Simulation summary

Formula, Space group, System, experimental value, Theory, Remark, Result
"amorphous SiO2-Li2O (33.2 mol% Li2O, balance SiO2)", -, -, -, r²SCAN+rVV10, a learned potential made the glass, mean Born charge of Li 1.05 e; mean Born charge of O -1.64 e; mean Born charge of Si 3.05 e
hexagonal AuSn(10-11)/A15 Cr3Si(100) interface, -, -, -, r²SCAN+rVV10, -, interfacial work of separation 2.92 J m-2; smallest cross-interface atomic separation 2.57 angstrom; contact potential difference Φ(AuSn) − Φ(Cr3Si) 0.295 eV
hexagonal BN, -, -, "quadrupole coupling 2.922 MHz (for B, for ¹¹B, at room temperature, by nuclear quadrupole resonance, on a flake about 30 nm thick)", r²SCAN+rVV10, -, principal component of the electric field gradient at the boron site 2.95 ×10²¹ V/m²; asymmetry parameter η of the B EFG tensor 0.00; B NQCC (absolute value) 2.90 MHz; highest nuclear quadrupole resonance frequency of boron 1.45 MHz; principal component of the electric field gradient at the nitrogen site -0.30 ×10²¹ V/m²; asymmetry parameter η of the N EFG tensor 0.00
AsO6RhSr, "P312, No. 149", -, -, r2SCAN meta-GGA, -, single-crystal elastic constant C11 246 GPa; single-crystal elastic constant C12 124 GPa; single-crystal elastic constant C13 59.8 GPa; single-crystal elastic constant C33 126 GPa; single-crystal elastic constant C44 42.3 GPa; single-crystal elastic constant C15 19.2 GPa
cubic Ba2O6TaY, -, "vacancy on the Ta sublattice, in the growth that favours it most", -, r²SCAN with HSE06 band edges, "The perfect crystal gains by a distortion that a defect or a carrier set off in another calculation, so it is probably unstable at 0 K, and these numbers are for the undistorted form", defect formation energy of the +3 charge state for EF at the valence band edge 2.38 eV; defect formation energy of the +2 charge state for EF at the valence band edge 3.63 eV; defect formation energy of the +1 charge state for EF at the valence band edge 5.24 eV; defect formation energy of the 0 charge state for EF at the valence band edge 6.75 eV; defect formation energy of the -1 charge state for EF at the valence band edge 8.16 eV; defect formation energy of the -2 charge state for EF at the valence band edge 10.43 eV
O5Se2Sr, "P-1, No. 2", -, -, r2SCAN meta-GGA, -, electron–LO-phonon coupling constant αe 6.23; hole–LO-phonon Fröhlich coupling αh 8.17; mean longitudinal optical phonon energy 44 meV
Ba3Nb2O9Yb, "P-3m1, No. 164", -, -, r2SCAN meta-GGA, -, calculated electronic band gap 0.0 eV
C3H11NO7P2Zn, "P-1, No. 2", -, -, r²SCAN+rVV10 and r²SCAN, -, electron–LO-phonon coupling constant αe 2.81; e⁻ polaron binding energy 173 meV; electron polaron effective mass 1.2 m₀; hole–LO-phonon Fröhlich coupling αh 10.2; mean longitudinal optical phonon energy 59 meV
ScMoGe, Pnma, -, -, r2SCAN meta-GGA, -, volume-normalized absorption cross section of a small nanosphere in water (400–700 nm) 11 μm²/μm³; volume-normalized absorption cross section of a small nanosphere in water (700–1350 nm) 4.3 μm²/μm³
"amorphous Ge–Te–Se–S (22 at.% Ge, 56 at.% Te, 11 at.% Se and 11 at.% S)", -, -, -, r²SCAN+rVV10, a learned potential made the glass, density (d) 4.942 g/cm3; Young's modulus (Y) 18.394 GPa; mean coordination number 2.540; average nearest-neighbor bond length 2.578 angstrom; ΔEf -0.024 eV atom⁻¹
KPaPtSe3, "Cmcm, No. 63", -, -, r²SCAN+rVV10 shifted to the HSE06 gap, -, "calculated onset energy in excess of the band gap Eg 0.26 eV; linear absorption coefficient (direct transitions, 589 nm) 10 per μm; η_max of an ideal 0.5 μm thick solar cell (direct transitions only) 25.7 %"
Ag2AuMg4, "R-3m, No. 166", -, -, r2SCAN meta-GGA, -, volume-normalized absorption cross section of a small nanosphere in water (400–700 nm) 14 μm²/μm³; volume-normalized absorption cross section of a small nanosphere in water (700–1350 nm) 2.8 μm²/μm³
PtSn6Sr2, "Amm2, No. 38", -, -, r2SCAN meta-GGA, -, ΔHf -0.5 eV atom⁻¹
Ca6CrN5, "P6_3/mcm, No. 193", -, -, HSE06 hybrid DFT, -, maximum absolute local magnetic moment on Cr (atomic-sphere integration) 0.84 μ_B
Si2Ta3Ti, "Fmm2, No. 42", +0.5% biaxial strain in the (001) plane, -, HSE06 hybrid DFT, -, calculated electronic band gap 0.0 eV
Ge4NiTi, "F222, No. 22", -, -, PBEsol+DMFT, -, maximum long-time d-shell magnetic moment in the paramagnetic phase 0.126 μ_B; max. d-shell μ_inst 1.630 μ_B; quasiparticle mass enhancement factor m*/mb 1.141